First-principles data

[r²SCAN+U] tetragonal Ba₂HfMoO₆ (#139): bulk modulus = 173 GPa
[r2SCAN] rhombohedral CdSnSe₂ (#166): bulk modulus = 61 GPa
[SevenNet-0 (machine-learned potential)] Hf3Mn2Pd (P4/mmm): bulk modulus = 158 GPa
[r2SCAN] monoclinic Ba₂Cu₂ZrS₅ (#12): bulk modulus = 60 GPa
[PBEsol] CaCu2Zn3 (P6/mmm): bulk modulus = 87 GPa
[r²SCAN+U] rhombohedral CoCrO₃ (#148): bulk modulus = 232 GPa
[r2SCAN] rhombohedral Rb₂PbCr₂O₈ (#166): bulk modulus = 43 GPa
[r2SCAN] tetragonal Th₄GeSi (#97): bulk modulus = 82 GPa
[r2SCAN] ScNbN2 (R-3m): bulk modulus = 270 GPa
[r2SCAN] tetragonal Rh₄Zn₃As (#123): bulk modulus = 199 GPa
[r2SCAN] Hf8C2O (C2/m): bulk modulus = 154 GPa
[r²SCAN+rVV10] LiGaGeSi4As2 (R3m): bulk modulus = 62 GPa
[r2SCAN] triclinic Pr₂(C₂O₄)(HPO₃)₂·4H₂O (#2): bulk modulus = 38 GPa
[r2SCAN] tetragonal SrMgIn₃ (#119): bulk modulus = 42 GPa
[WC] Mg2SeTe (R-3m): bulk modulus = 53 GPa
[r2SCAN] tetragonal ZnIn₈ (#139): bulk modulus = 44 GPa
[MACE-MPA-0 (machine-learned potential)] orthorhombic Ta₂Nb₃Pt (#65): bulk modulus = 205 GPa
[r2SCAN] 6H-BaRuO3 (P63/mmc): bulk modulus = 147 GPa
[r2SCAN] monoclinic La₂RhAg (#11): bulk modulus = 52 GPa
[r2SCAN] triclinic Ba(IO₃)₂·H₂O (#2): bulk modulus = 34 GPa; vs experiment: BaH2I2O7 (C2/c): bulk modulus 37.2 GPa (single crystal, 295 K, high-pressure single-crystal X-ray diffraction to 15 GPa)
[r²SCAN+U] monoclinic LiCoF₄ (#14): bulk modulus = 69 GPa
[r2SCAN] trigonal CsScHf₃Zr₈N₁₆ (#164): bulk modulus = 55 GPa
[r2SCAN] rhombohedral Rh₄PtZn₄Ge (#166): bulk modulus = 203 GPa
[r2SCAN] monoclinic Sc₄SiAsTe₂ (#10): bulk modulus = 76 GPa